H8C5N2 (P21/c, Z = 4, 200 K, diffraction) by measurement -> volume of the unit cell 548.3 Å³, or 9.14 Å³ per atom
NaYO2 (R-3m, hexagonal axes, Z = 3, powder XRD) by measurement -> volume of the unit cell 166.7 Å³, or 13.89 Å³ per atom
Ca2FeCuSeO3 (P4/nmm, 16 atoms per cell, 300 K, synchrotron powder X-ray diffraction) by measurement -> volume of the unit cell 228.7 Å³, or 14.29 Å³ per atom
C7H3KN2O6 (C2/c, Z = 4, 298 K, diffraction) by measurement -> volume of the unit cell 928.1 Å³, or 12.21 Å³ per atom